- TaAlCo3Ni in R3m: PBEsol+DMFT electronic specific heat coefficient C_el/T 27.720 mJ/(mol K²)
- Cu7In3:Al (2 Al_In per 12 In sites): DFT (r2SCAN) volume change relative to the constituent elements -8.62 %, enthalpy of formation from the elements -0.0628 eV/atom, ΔE vs. competing phases 0.0074 eV/atom
- CuSCN in P63mc: DFT (r2SCAN) Cv (T = 50 K) 22.0 J/(mol K), Cv (T = 100 K) 44.4 J/(mol K), Cv (T = 200 K) 67.2 J/(mol K), Cv (T = 298 K) 77.2 J/(mol K), Cv (T = 600 K) 88.4 J/(mol K), Cv (T = 1000 K) 93.6 J/(mol K)
- Ca3Co2Ge7 in Cmmm: DFT (r2SCAN) energy above hull (E_hull) 79 meV/atom, cohesion energy 3.94 eV per atom, DOS at E_F 0.49 per eV per atom, bare Sommerfeld coefficient 13.9 mJ/(mol K²), ρ 5.54 g/cm3
- SnSi5 in P2/m: DFT (r2SCAN) lowest q = 0 optical phonon frequency ν_opt (minus sign if imaginary) 61.80 cm^-1, direction-averaged CLTE at 300 K 3.148 ppm/°C, Grüneisen coefficient at a temperature of 300 K 0.510, molar heat capacity at constant pressure and 300 K 124.38 J/(mol K), entropy S at T = 298.15 K 137.22 J/(mol K)
- BaPb2BrF5 in P4/nmm: DFT (r2SCAN) S_vib(50 K) 53.1 J/(mol K), S_vib(100 K) 131.4 J/(mol K), S_vib(200 K) 250.2 J/(mol K), S_vib(298 K) 331.2 J/(mol K), S_vib(600 K) 482.4 J/(mol K), S_vib(1000 K) 595.8 J/(mol K)
- YRu2Zn20 in Fd-3m: DFT (r2SCAN) energy above hull (E_hull) 8 meV/atom, cohesion energy 2.21 eV per atom, DOS at E_F 0.30 per eV per atom, bare Sommerfeld coefficient 16.3 mJ/(mol K²), ρ 7.64 g/cm3 [measured: Sommerfeld coefficient 34 mJ/(mol K²) (at a low temperature, by heat capacity, on a single crystal)]
- zincblende MgSe, at 1 GPa: DFT-PBEsol direction-averaged CLTE at 300 K 3.208 ppm/°C, Grüneisen coefficient at a temperature of 300 K 0.339, molar heat capacity at constant pressure and 300 K 45.82 J/(mol K), entropy S at T = 298.15 K 66.00 J/(mol K) [measured: MgSe (phase not stated) at ambient pressure: standard entropy 62.8 J/(mol K) (298 K); MgSe (rock salt, Fm-3m) at ambient pressure: heat capacity 47.98 J/(mol K) (298 K)]
- Ta4Co3Ir3Al6 in Fmm2, Fmm2 order with 75% unlike pairs: PBEsol+DMFT electronic specific heat coefficient C_el/T 53.15 mJ/(mol K²)
- Ca4Rh2Zn3 in C2/m: DFT (r2SCAN) energy above hull (E_hull) 16 meV/atom, cohesion energy 3.03 eV per atom, DOS at E_F 0.50 per eV per atom, bare Sommerfeld coefficient 10.62 mJ/(mol K²), ρ 4.46 g/cm3
- MgP2 in I4_122: DFT-PBEsol lowest q = 0 optical phonon frequency ν_opt (minus sign if imaginary) 122.5 cm^-1, direction-averaged CLTE at 300 K 3.816 ppm/°C, Grüneisen coefficient at a temperature of 300 K 0.320, molar heat capacity at constant pressure and 300 K 64.65 J/(mol K), entropy S at T = 298.15 K 75.69 J/(mol K)
- B19 TiPt in Pmma, +3% uniaxial strain along [010]: PBEsol+DMFT electronic specific heat coefficient C_el/T 6.852 mJ/(mol K²)